ordered Sn0.125Ge0.125Si0.75 (P-42m) (+2.4% biaxial strain in the (001) plane) was studied in PET-OMAD-S (machine-learned potential), where its lowest zone-center optical phonon frequency (negative if imaginary) equals 78.58 1/cm.
discandium carbide (P-3m1) (+1% biaxial strain in the (0001) plane, other dimensions held) was studied in WC, where its lowest zone-center optical phonon frequency (negative if imaginary) equals 206.9 1/cm.
SnPbGe2Te6 (P312) was studied in r2SCAN+rVV10, where its lowest zone-center optical phonon frequency (negative if imaginary) equals 25.72 1/cm.
cesium thallium fluoride (Cs3TlF4) (R3m) (+2% biaxial strain in the (0001) plane, other dimensions held) was studied in HSE06 hybrid DFT, where its lowest zone-center optical phonon frequency (negative if imaginary) equals 37.35 1/cm.
Within DFT (PBEsol), ScInAl2N4 (R3m) is found to have a lowest zone-center optical phonon frequency (negative if imaginary) of 122.5 1/cm, a relative permittivity εr (electronic contribution, averaged over directions) of 7.520, a n∞ (orientational average) of 2.742 and a signed birefringence (nε − nω) of -0.007.
RbLi2YCl6 (R-3) (at 2 GPa) was studied in r2SCAN+D3(BJ)-ATM, where its lowest zone-center optical phonon frequency (negative if imaginary) equals 54.24 1/cm, its relative permittivity εr (electronic contribution, averaged over directions) equals 2.574, its n∞ (orientational average) equals 1.604 and its signed birefringence (nε − nω) equals -0.081.
ThNBr (P4/nmm) (-1.5% biaxial strain in the (001) plane, other dimensions held) was studied in r2SCAN meta-GGA, where its lowest zone-center optical phonon frequency (negative if imaginary) equals 78.45 1/cm.
Within r2SCAN meta-GGA, rubidium yttrium scandium selenide (Rb2YScSe4) (P2/m) is found to have a lowest zone-center optical phonon frequency (negative if imaginary) of 59.47 1/cm, a relative permittivity εr (electronic contribution, averaged over directions) of 5.298 and a n∞ (orientational average) of 2.302.
Within MACE-MPA-0 (machine-learned potential), CdGaAlSe3Te (P1) is found to have a lowest zone-center optical phonon frequency (negative if imaginary) of 57.06 1/cm.
Within PET-OMat-S (machine-learned potential), In2AlN2Sb (P3m1) is found to have a lowest zone-center optical phonon frequency (negative if imaginary) of 16.68 1/cm.
Ag3CuAl4 intermetallic (P4/mmm) was studied in r2SCAN meta-GGA, where its lowest zone-center optical phonon frequency (negative if imaginary) equals 30.14 1/cm.
Within r2SCAN meta-GGA, ordered ZnS0.5Se0.5 (P-4m2) (+0.8% biaxial strain in the (001) plane) is found to have a lowest zone-center optical phonon frequency (negative if imaginary) of 65.00 1/cm, a relative permittivity εr (electronic contribution, averaged over directions) of 5.921, a n∞ (orientational average) of 2.433 and a signed birefringence (nε − nω) of -0.019.
Within HSE06 hybrid DFT, yttrium scandium carbide (YScC) (P2/m) is found to have a lowest zone-center optical phonon frequency (negative if imaginary) of 119.5 1/cm.
RbAuTeSe2 (C2/c) was studied in r2SCAN meta-GGA, where its lowest zone-center optical phonon frequency (negative if imaginary) equals 19.34 1/cm.
Within rVV10, molybdenum ditelluride (P6_3mc) is found to have a lowest zone-center optical phonon frequency (negative if imaginary) of 10.61 1/cm, an average lattice thermal conductivity at 300 K of 12.69 W/(m K), a κL perpendicular to c at 300 K of 18.46 W/(m K) and an average lattice thermal conductivity of the isotopically pure crystal at 300 K of 13.48 W/(m K). In the lab, MoTe2 (P63/mmc) shows a thermal conductivity of 19 W/(m K) (single crystal, in the basal plane, 300 K, beam-offset TDTR).
Fr5HCl4 (I4/m) was studied in r2SCAN meta-GGA, where its lowest zone-center optical phonon frequency (negative if imaginary) equals 20.94 1/cm, its relative permittivity εr (electronic contribution, averaged over directions) equals 2.523, its n∞ (orientational average) equals 1.589 and its signed birefringence (nε − nω) equals 0.000.